First-principles data

[HSE06] AsMg9N3Sb2 (P-3m1, #164): computed band gap = 1.70 eV
[r²SCAN] BeHgS2 (I-42d, #122), at 600 K: frequency below which heat is carried in 100 nm grains (50%) = 60 cm-1, frequency below which heat is carried in 100 nm grains (90%) = 241 cm-1
[r²SCAN] CaB4S7 (Pmn21): mean Bader basin volume (Ca) = 14.8 Å³, mean Bader basin volume (B) = 3.7 Å³, mean Bader basin volume (S) = 22.9 Å³
[r²SCAN] ordered In0.1875Ga0.75Al0.0625 (P4/mmm, #123): reflectance (450 nm) = 90 %, reflectance (550 nm) = 90 %, reflectance (633 nm) = 89 %, reflectance (650 nm) = 89 %
[r2SCAN with spin-orbit coupling, self-consistent] B4MnTa2 (Immm, #71): self-consistent anisotropy constant K in r2SCAN = 2.75 MJ/m³, self-consistent anisotropy energy per magnetic atom in r2SCAN = 1.200 meV
[r²SCAN] GaGePb (R-3m, #166) (remark: without LO-TO splitting): highest zone-center phonon = 260 cm-1
[r²SCAN] Be3MoN4 (P-43m, #215): bulk modulus = 197 GPa
[HSE06] low quartz (O2Si), germanium substitutional on silicon adjacent to a hafnium substitutional on silicon: binding energy (positive if they attract) (Fermi level at the valence band's top) = -0.06 eV, binding energy (positive if they attract) (Fermi level at mid-gap) = -0.06 eV, binding energy (positive if they attract) (between neutral defects) = -0.06 eV
[r2SCAN+rVV10] Cmcm ZrSi2(001) on Pnma Tl2BeF4(001): shortest distance across = 2.12 Å, interface dipole = 0.87 eV
[HSE06] F8MgPd2 (C2/m, #12): computed band gap = 3.14 eV
[r²SCAN] ZnTe (F-43m), He migration by the interstitial mechanism, zinc-blende, charge 0: migration barrier (in all three dimensions) = 0.59 eV
[r2SCAN+U] O15Pb5Ti3Zr2 (Pmm2, #25) (remark: the crystal is unstable): energy to give off O2 = 4.62 eV per molecule
[r²SCAN] FeH6MnRb2 (P-3m1, #164): electrons per atom (filled shells, Rb 4p) = 6.0, band centre from the valence band top (filled shells, Rb 4p) = -11.92 eV, electrons per atom (filled shells, Mn 3d) = 5.4, band centre from the valence band top (filled shells, Mn 3d) = -2.96 eV, electrons per atom (filled shells, Fe 3d) = 7.1, band centre from the valence band top (filled shells, Fe 3d) = -0.98 eV
[r2SCAN+rVV10 shifted to the HSE06 gap] (H3O)2SnCl6·8H2O (P21/c): onset of direct absorption at 1 per μm = 4.94 eV, computed onset above band gap = 0.28 eV, onset of direct absorption at 10 per μm = 5.19 eV, direct absorption at 589 nm = 0.00 per μm, efficiency of an ideal solar cell 0.5 μm thick by direct absorption = 0.0 %
[r2SCAN+rVV10] cubic MgTe2(110) deposited on cubic CaS(100): work of separation = 0.361 J/m², shortest distance across = 2.52 Å, interface dipole = 1.24 eV
[HSE06 + spin-orbit coupling] beta-SnSe (Cmcm), electrons: Seebeck coefficient at 600 K (doping 1e+18 per cm³) = -416 μV/K, Seebeck coefficient at 600 K (doping 1e+19 per cm³) = -274 μV/K, Seebeck coefficient at 600 K (doping 1e+20 per cm³) = -117 μV/K
[r²SCAN] half-Heusler BiCuMg: plasma energy = 3.3 eV, root mean square Fermi speed = 0.77 ×10⁶ m/s, states of both spins at Fermi level = 0.15 per eV per atom, electron phonon coupling lambda = 0.17, transport electron phonon coupling = 0.16, phonon energy below which half of the transport coupling lies = 10 meV
[r2SCAN+rVV10 shifted to the HSE06 gap] BiCl6Cu2K (R-3, #148): refractive index at long wavelengths = 1.92, electronic permittivity = 3.67, refractive index at 589 nm = 2.00, birefringence at long wavelengths = 0.164, birefringence at 589 nm = 0.206, Abbe number = 14
[r2SCAN+rVV10] C6H4N2O7 (P21): elastic constant (C11) = 44.2 GPa, elastic constant (C12) = 14.7 GPa, elastic constant (C13) = 22.5 GPa, elastic constant (C22) = 24.7 GPa, elastic constant (C23) = 15.8 GPa, elastic constant (C33) = 30.2 GPa
[r²SCAN] Al4AuPd3 (R3, #146): field gradient Vzz (Pd) = -1.53 ×10²¹ V/m², field gradient's asymmetry (Pd) = 0.68, quadrupole coupling size (Pd) = 24.4 MHz, highest NQR line (Pd) = 6.79 MHz
[r²SCAN] BGd3O9W (P6_3, #173): field gradient Vzz (Gd) = -15.2 ×10²¹ V/m², field gradient's asymmetry (Gd) = 0.31, quadrupole coupling size (Gd) = 467 MHz, highest NQR line (Gd) = 237 MHz, field gradient Vzz (W) = -26.1 ×10²¹ V/m², field gradient's asymmetry (W) = 0.00
[r2SCAN + spin-orbit coupling] BLaS3 (P2_1/m, #11): r2SCAN gap with the coupling = 1.70 eV [measured: BLaS3 (Pna21): band gap 2.9 eV (powder, diffuse reflectance)]
[PBEsol] Au8TaZr (Cmmm, #65): volume = 17.4 Å³/atom
[r²SCAN] monoclinic double perovskite LuO6Sr2Ta: electron density of states mass = 0.90 m_e, effective density of conduction states at 300 K = 2.1e+19 per cm³, distance to the next conduction band = 0.03 eV, hole mass = 2.4 m_e, hole density of states mass = 3.3 m_e, effective density of valence states at 300 K = 1.5e+20 per cm³